When ordered Cd0.25Hg0.75Te (#215) is calculated with PET-OMAD-S (machine-learned potential), the transverse acoustic velocity v_T in polycrystalline form is 1.155 km/s and the θ_D from the mean sound velocity is 119.2 K.
In the lab, SbSeI (Pnma) shows a density of 5.88 g/cm³ (298 K, X-ray). When SbSeI (#12) is calculated with r²SCAN+D4, the ρ is 5.53 g/cm^3.
We ran strained cells' levels (r²SCAN, without spin-orbit coupling) on ICl (#14) and found that its hole deformation potential Ξ_h is 0.8 eV.
We ran GGA-PBEsol on TaMoO4 (#113) and found that its DOS near E_F (about ±0.4 eV) is 0.413 states/eV per atom.
When Pt2CoO6 (#136) is calculated with r²SCAN+U, the ρ is 9.53 g/cm^3, the formation energy with respect to competing phases is -1 meV/atom and the DOS at the Fermi level is 0.24 per eV per atom.
We ran r²SCAN on BaAg2Ge2 (I4/mmm) and found that its formation energy is -0.36 eV atom⁻¹.
We ran r²SCAN+rVV10 on SnPSeS2 (#7) and found that its calculated electronic band gap is 1.86 eV.
When HF (Cmc21) is calculated with PBE0, the calculated electronic band gap is 11.00 eV.
When fergusonite NbGdO4 is calculated with r²SCAN, the maximum on-site magnetic moment is 6.88 μB, the magnetisation μ_0M is 0.00 T and the energy by which FM order is favored over the best competing order is -1 meV per magnetic atom.
When InBP2 (#160) is calculated with revPBE (remark: doubtful: it includes the strain energy of another functional's geometry), the formation energy is 0.14 eV atom⁻¹.
We ran GGA-PBEsol on PbPd2Li (#225) (remark: without LO-TO splitting) and found that its top zone-centre optical mode is 324 cm^-1.
We ran PET-OMAD-S (machine-learned potential) on ScLaAs2 (#123) and found that its volume is 24.9 Å^3/atom.
When AgC2N3 (#63) is calculated with r²SCAN, the electronic dielectric constant is 3.86.
When TiSiC2 (P-4m2) is calculated with MACE-MPA-0 (machine-learned potential), the formation energy is -0.12 eV atom⁻¹.
When CuRh5Sc2B2 (#127) is calculated with r²SCAN, the volume is 12.9 Å^3/atom.
Experiment gives unstrained CdF2 (Fm-3m) a smallest direct gap of 8.7 eV. When fluorite CdF2 (Fm-3m) (+2.25% biaxial strain in the (001) plane, other dimensions held) is calculated with GW (G₀W₀@PBE), the calculated E_g (direct) is 5.980 eV.
When Cd2MgLu (#225) is calculated with phonons alone in r²SCAN, at 300 K, the electron mean free path λ at 300 K (r2SCAN) is 17.0 nm.
When PbCsH (#166) is calculated with HSE06 with spin-orbit coupling, the energy gap E_g from HSE06 with spin-orbit interaction is 0.35 eV and the topological gap (HSE06) is 0.35 eV.
We ran r²SCAN on SnZr2C MAX phase and found that its formation energy is -0.88 eV atom⁻¹.
When rock-salt TiN is calculated with GGA-PBE, the DOS near E_F (about ±0.4 eV) is 0.411 states/eV per atom.
We ran Boltzmann transport in two models of scattering (r²SCAN's bands fitted to HSE06's, with spin-orbit coupling) on PbTe (#194) (temperature: 600, bands: hse06, doping: 20) and found that its two-signed S(600 K) is -1 μV K⁻¹.
We ran rVV10 on ordered GaTe0.25Se0.75 (#156) (uniaxial strain ε = +1.5% along [11-20]) and found that its lowest q = 0 optical phonon frequency ν_opt (minus sign if imaginary) is 15.36 cm^-1.
When Mg2NiAgSb2 (P-4m2) is calculated with TPSS, the DOS near E_F (about ±0.4 eV) is 0.284 states/eV per atom.
We ran an optimally tuned hybrid (PBE-based) on Ba4O2Br6 (#186) and found that its tuned fraction of short-range exact exchange is 31.8 % and its WF spread Ω for the orbital used to tune the hybrid is 1.88 Å².